Calculated properties

Crystal & Space group & System & Method & Remark & Result & lab value \\
\hline
Al$_2$BiLaO$_6$ & Imm2, orthorhombic & - & r2SCAN shifted to the HSE06 gap & - & direct absorption onset at α = 1 μm⁻¹ 5.07 eV; calculated absorption onset relative to the band gap 0.37 eV; direct absorption onset at α = 10 μm⁻¹ 5.34 eV; direct optical absorption coefficient α at λ = 589 nm 0.00 per μm; ideal solar cell efficiency for a 0.5 μm thick absorber with direct absorption only 0.0 % & - \\
PbCoFeMo & F$\bar{4}$3m, cubic & - & r2SCAN & - & wavenumber of the lowest-lying optical phonon at the Brillouin zone centre (negative if imaginary) 112.0 1/cm & - \\
C$_{14}$H$_{10}$N$_2$O$_5$Zn & P2/c, monoclinic & - & r2SCAN+rVV10 & - & absolute value of the nuclear quadrupole coupling constant of zinc 16.1 MHz; highest-frequency Zn NQR line 4.62 MHz & - \\
PuU$_2$K$_2$Te$_6$ & C2/m, monoclinic & - & r2SCAN+rVV10 & - & average volume per atom 38.8 Å3/atom & - \\
Bi$_3$Rh$_4$Nb$_4$Sb & P$\bar{4}$3m, cubic & - & r2SCAN & - & ΔH$_f$ -0.21 eV atom⁻¹ & - \\
Ca$_{11}$C$_2$N$_{10}$ & P4$_2$/mnm, tetragonal & - & G₀W₀@r2SCAN & - & bandgap calculated with G0W0 1.97 eV & - \\
tetragonal RbK2ZnH5 & I4/mcm & - & r2SCAN & - & energy separation ΔE to the next valence band 0.63 eV & - \\
Np & Pnma, orthorhombic & - & PBEsol & - & near-Fermi-level density of states (DOS, window half-width ≈ 0.2 eV) 2.078 states/eV per atom; Voigt–Reuss–Hill shear modulus 126.4 GPa; Young's modulus (Voigt–Reuss–Hill average) 313.1 GPa; Voigt-Reuss-Hill Poisson ratio ν$_{VRH}$ 0.238; longitudinal sound speed in the polycrystalline material 4.059 km s⁻¹; v$_t$ (polycrystal) 2.380 km s⁻¹ & shear modulus = 82.8 GPa (polycrystal, 298 K, ultrasonic pulse overlap), Young's modulus = 200 GPa (polycrystal, 298 K, From ultrasonic longitudinal and shear speeds), Poisson's ratio = 0.22 (polycrystal, 298 K, From ultrasonic longitudinal and shear speeds), longitudinal speed of sound = 3.34 km/s (polycrystal, 298 K, Ultrasonic pulse overlap), transverse speed of sound = 2 km/s (polycrystal, 298 K, Ultrasonic pulse overlap) \\
Cu$_4$Pd$_3$ & R$\bar{3}$, rhombohedral & - & MS-B86bl & doubtful: it includes the strain energy of another functional's geometry & ΔH$_f$ -0.11 eV atom⁻¹ & - \\
Zn$_5$Cu & R32, rhombohedral & - & r2SCAN & - & wavenumber of the lowest-lying optical phonon at the Brillouin zone centre (negative if imaginary) 100.3 1/cm & - \\
InBa$_5$Br$_5$ & C2/m, monoclinic & - & r2SCAN+rVV10 & - & solar absorptance α$_s$ (opaque) 77 %; luminous transmittance of a 10 nm thick film 71 %; width of the photon-energy range with hyperbolic dispersion 0.00 eV; interband ε$_2$ averaged over 800–2500 nm 7.4 & - \\
La5In4 & C2/m & - & r2SCAN & - & magnetisation μ$_{0M}$ 0.047 T; spin polarization at the Fermi level 47 % & - \\
GaRuFeTa & F$\bar{4}$3m, cubic & - & r2SCAN & - & K/G 1.87; P-wave velocity V$_P$ 5.88 km s⁻¹; shear wave velocity 3.28 km s⁻¹; v$_m$ 3.66 km s⁻¹; θ$_D$ 455 K; lower limit of lattice thermal conductivity 1.2 W m-1 K-1 & - \\
Sn$_2$GaRh$_4$Y & R$\bar{3}$m, rhombohedral & - & r2SCAN & - & bulk resistivity times mean free path along the axis where the product is largest 36.8 ×10⁻¹⁶ Ω m² & - \\
Cs4SnSiSe6 & Cm & - & r2SCAN+rVV10 & - & Cs 5p orbital occupancy per atom 6.0; mean energy of the filled cesium 5p states measured from the valence band edge -7.76 eV; Sn 5s orbital occupancy per atom 1.2; mean energy of the filled tin 5s states measured from the valence band edge -7.69 eV; Sn 5p orbital occupancy per atom 2.1; Si 3p orbital occupancy per atom 2.3 & - \\
ZnLiKO$_2$ (100) & C2/m, monoclinic & slab thickness = 9.3 Å & PBEsol+U & - & surface ionisation energy 3.20 eV & - \\
GeMo$_2$O$_8$ (010) & P2/c, monoclinic & - & r2SCAN & - & surface ionisation energy 8.90 eV & - \\
Li3AlN2 & Ia-3 & - & r2SCAN & without LO-TO splitting & highest Γ-point phonon frequency 838 1/cm & - \\
Hf$_4$NH$_5$ & R$\bar{3}$m, rhombohedral & - & r2SCAN & - & net magnetic moment μ 0.00 μB/atom & - \\
MgZr & Pmmn & - & r2SCAN & - & Fermi-level DOS projected onto Zr 4d orbitals (per eV per Zr atom) 0.99 & - \\
CaRbCsCl$_4$ & I4mm, tetragonal & -2.4% isotropic strain within the (001) plane & PBEsol & - & calculated band gap 5.09 eV & - \\
InN & F$\bar{4}$3m, cubic & point defect N$_{\mathrm{i}}$, at the chemical potentials of the host's decomposition phases & r2SCAN with HSE06 band edges & further charges may be stable & formation energy (charge +3, Fermi level at VBM) 1.95 eV; formation energy (charge +2, Fermi level at VBM) 1.75 eV; formation energy (charge +1, Fermi level at VBM) 2.20 eV & - \\
CuZn(110)/Nb$_2$O$_5$(111) (B-type pentoxide structure) interface & - & - & r2SCAN+rVV10 & - & metal–substrate distance 1.75 Å & - \\
Pt$_2$Ru & Cmcm, orthorhombic & - & r2SCAN & - & DOS at E$_F$ 1.14 per eV per atom & - \\